formula, symmetry, system, functional, cell volume per atom [Å^3/atom], experiment
IrURbO₆, Imma, -, r2SCAN, 16.6, -
MnYCsBr₆, P312, -, HSE06, 40.4, -
PbRuLaSi, P2₁/m, -, r2SCAN, 22.5, -
ordered CdS₀.₂₅Se₀.₂₅Te₀.₅, R3m, biaxially strained by -0.5% in the (0001) plane, LDA, 29.4, -
GaSiS, R3̄m, -, optB86b-vdW, 21.6, -
RhTe2Br, C2/m, -, r2SCAN+rVV10, 27.2, -
CuCa₂LiN₂, P4₂/mnm, -, r2SCAN, 15.2, -
PbAlO₅As, C2/c, -, r2SCAN, 12.4, -
Ga₂ZnV, P4/mmm, -, HSE06, 14.7, -
β-CuSCN, P6₃mc, -, HSE06, 17.9, CuSCN (Pbca): volume = 16.53 Å³/atom (diffraction)
Fe₂Nb, I4/mmm, -, r2SCAN+rVV10, 13.7, -
Au3AsSe4, P-43m, -, SCAN+rVV10, 24.8, -
Ru₃Ti₅, P4/mmm, -, r2SCAN, 15.1, -
OsRe, Pmma, -, PET-OMAD-S (machine-learned potential), 14.2, -
ordered Sc₀.₂₅In₀.₅Al₀.₂₅N, R3̄m, biaxially strained by +1.2% in the (0001) plane, OFR2, 11.4, -
AuCa₂, Cmce, uniaxially strained by -1% along [100], HSE06, 34.6, -